Calculated properties

Cd<sub>4</sub>ZnTe<sub>5</sub> in #160, indium dopant on a cadmium site (In<sub>Cd</sub>), 3a site (0, 0, 0.2), most favorable growth conditions for the defect
functional: r2SCAN+rVV10 with HSE06 band edges
formation energy E<sub>f</sub> of the defect with charge +1 for a Fermi level at the top of the valence band: -0.77 eV
formation energy E<sub>f</sub> of the defect with charge 0 for a Fermi level at the top of the valence band: 0.79 eV
formation energy E<sub>f</sub> of the defect with charge -1 for a Fermi level at the top of the valence band: 2.56 eV

WO<sub>3</sub>(001)/SrCO<sub>3</sub>(101)
functional: r2SCAN+rVV10 with HSE06 band edges
valence band offset E<sub>v</sub>(WO<sub>3</sub>) − E<sub>v</sub>(SrCO<sub>3</sub>): -1.12 eV
conduction band offset E<sub>c</sub>(WO<sub>3</sub>) − E<sub>c</sub>(SrCO<sub>3</sub>): -5.85 eV

BAl4As4Sb in Imm2
functional: r2SCAN
remark: doubtful
directionally averaged hole effective mass (harmonic mean): 0.366 mₑ

YSc<sub>5</sub>Ru<sub>4</sub> in #123
functional: r2SCAN
volume-normalized absorption cross section of a small nanosphere in water (400–700 nm): 16 μm²/μm³
volume-normalized absorption cross section of a small nanosphere in water (700–1350 nm): 7.9 μm²/μm³

Cs<sub>2</sub>Pb<sub>2</sub>BrCl<sub>5</sub> in #8
functional: PET-MAD-S 1.6 (machine-learned potential)
formation enthalpy: -1.76 eV per atom

Na3UO4 in I4/mmm
functional: HSE06
calculated smallest direct band-gap energy E<sub>g</sub>,dir: 3.77 eV

ZnTi0.125Ge0.875O3 in R-3, random alloy
functional: HSE06
calculated band-gap energy (incl. SOC): 4.58 eV
calculated smallest direct band-gap energy E<sub>g</sub>,dir: 4.84 eV
calculated band gap bowing parameter: -0.44 eV

MnReF<sub>6</sub> in #148
functional: r2SCAN+U
formation enthalpy: -2.59 eV per atom

Cs<sub>2</sub>LiAl<sub>3</sub>F<sub>12</sub> in #166
functional: r2SCAN
average self-force constant of Cs: 31 N/m
average self-force constant of Li: 43 N/m
average self-force constant of Al: 402 N/m
average self-force constant of F: 154 N/m

Cu<sub>2</sub>InAlSe<sub>4</sub> in #121, electron transport
functional: r2SCAN + SOC
remark: The undoped crystal's own electrons and holes change the coefficient by 10 μV/K or more up to 10¹⁸ per cm³ at 600 K and up to 10¹⁹ at 900 K, and the second set's often at heavier doping and lower temperature too. Those values hang on the gap, and on giving electrons and holes the same relaxation time. r2SCAN usually makes a gap too narrow. HSE06 gives these bands a gap of 1.14 eV
absolute Seebeck coefficient S(T = 900 K) at doping level N = 1e+18 cm⁻³: -179 uV/K
absolute Seebeck coefficient S(T = 900 K) at doping level N = 1e+19 cm⁻³: -181 uV/K
absolute Seebeck coefficient S(T = 900 K) at doping level N = 1e+20 cm⁻³: -104 uV/K

BaSr(O<sub>2</sub>)<sub>2</sub> in #12, valence-band holes
functional: HSE06 + SOC
absolute Seebeck coefficient S(T = 600 K) at doping level N = 1e+18 cm⁻³: 802 uV/K
absolute Seebeck coefficient S(T = 600 K) at doping level N = 1e+19 cm⁻³: 604 uV/K
absolute Seebeck coefficient S(T = 600 K) at doping level N = 1e+20 cm⁻³: 407 uV/K
absolute Seebeck coefficient S(T = 600 K) at doping level N = 1e+21 cm⁻³: 219 uV/K

Na<sub>2</sub>Ca(PO<sub>4</sub>)F in #14
functional: r2SCAN
average volume per atom: 12.7 Å³/atom

Dy<sub>3</sub>NiGaSe<sub>7</sub> in #173, at a temperature of 300 K
functional: r2SCAN
lattice contribution to the thermal conductivity along a within one grain of size 100 nm: 0.67 W/(m K)
intragrain lattice thermal conductivity along b for a grain size of 100 nm: 0.67 W/(m K)
grain-interior phonon thermal conductivity parallel to c at 100 nm grain size: 0.97 W/(m K)

C<sub>36</sub>H<sub>30</sub>Br<sub>2</sub>MnO<sub>2</sub>P<sub>2</sub> in #1
functional: r2SCAN+rVV10
VB1–VB2 splitting in the spin channel of the VBM: 0.13 eV
energy spacing ΔE between the α- and β-spin valence-band tops: 0.97 eV

Ho(NO3)3 in P21/c
functional: r2SCAN+rVV10
remark: 4f levels left out
energy above the convex hull: 0.0 meV/atom
crystallographic density D<sub>x</sub>: 3.74 g/cc

BeSi<sub>2</sub>Sb<sub>2</sub> in #82
functional: r2SCAN+rVV10
formation enthalpy: 0.07 eV per atom

CaAu2Ga6 in P4/mmm
functional: r2SCAN
width of the energy range where the principal components of Re ε differ in sign: 0.00 eV
interband ε<sub>2</sub> averaged over 800–2500 nm: 65

MgAl<sub>2</sub>Si<sub>6</sub>O<sub>16</sub> in #1
functional: HSE06
calculated band gap: 6.62 eV

C<sub>18</sub>H<sub>20</sub>N<sub>2</sub>O<sub>14</sub>S<sub>2</sub> in #2
functional: r2SCAN+rVV10
m<sub>h</sub>* along b: 4.2 mₑ

ZrSn2 in Fddd
functional: r2SCAN
electrical resistivity at 300 K: 16.0 μΩ·cm

orthorhombic CoTe<sub>2</sub> in #58, compare: elements
functional: LDA
LDA equilibrium volume: 20.46 Å³/atom
energy of formation ΔE<sub>f</sub> (DFT-LDA): -0.258 eV per atom
highest LDA on-site magnetic moment: 0.00 μ_B
expt.: volume 21.60 Å³/atom (diffraction), formation enthalpy -19.5 kcal/mol (measured at 603-723 K, corrected to 298 K with estimated heat capacity change, emf cell)

BaAgInGe2 in I-4m2, (101) surface, ending in Ag over Ge
functional: r2SCAN
E<sub>vac</sub> − E<sub>F</sub>: 4.53 eV

LaNiZn in #189
functional: r2SCAN
color coordinate L*: 81
CIELAB a*: 2
CIELAB b*: 2
chroma (C*<sub>ab</sub>): 3

Zr4SnC2Se in P-6m2
functional: r2SCAN
formation enthalpy: -1.16 eV per atom

Cd<sub>4</sub>As<sub>2</sub>Br<sub>3</sub> in #205
functional: r2SCAN
energy required to separate the solid into free neutral atoms: 2.19 eV per atom

Sr<sub>5</sub>Mn<sub>2</sub>N<sub>6</sub> in #15
functional: r2SCAN shifted to the HSE06 gap
calculated excess of the optical onset over the energy gap: 0.10 eV
threshold energy for direct absorption of 10 per micrometer: 2.28 eV
absorption coefficient at 589 nm from direct transitions: 6.1 per μm
photovoltaic efficiency limit of a 0.5 μm film from direct optical transitions: 27.7 %

BaSWO<sub>6</sub> in #143
functional: RS-DDH
calculated band gap: 5.77 eV

Ba<sub>2</sub>CeNiO<sub>5</sub> in #36
functional: r2SCAN+U
electron band mass: 33.00 mₑ

C15H15NO4S in P-1
functional: r2SCAN+rVV10 shifted to the HSE06 gap
n<sub>∞</sub>: 1.75
optical permittivity ε<sub>opt</sub>: 3.05
refractive index n (λ = 589 nm): 1.79
birefringence Δn at long wavelengths: 0.184
birefringence (λ = 589 nm): 0.211
V-number: 22

La2Pt2O7 in Fd-3m
functional: HSE06
optical permittivity ε<sub>opt</sub>: 6.01
refractive index n: 2.45
optical birefringence: 0.000
below-bandgap Fresnel reflectance: 0.177
electronic polarizability α<sub>e</sub>: 21.9 Å³ per formula unit

Ta<sub>3</sub>SiN<sub>4</sub> (310) surface in #221, TaSiN<sub>2</sub> termination above Ta<sub>2</sub>N<sub>2</sub>
functional: r2SCAN
E<sub>vac</sub> − E<sub>F</sub>: 3.80 eV

Ag2HgSiSeTe3 in Cm, Cm order with 50% unlike pairs
functional: r2SCAN
relative energy taking the Cm atomic ordering with 67% unlike-species pairs as zero: 86.75 meV/atom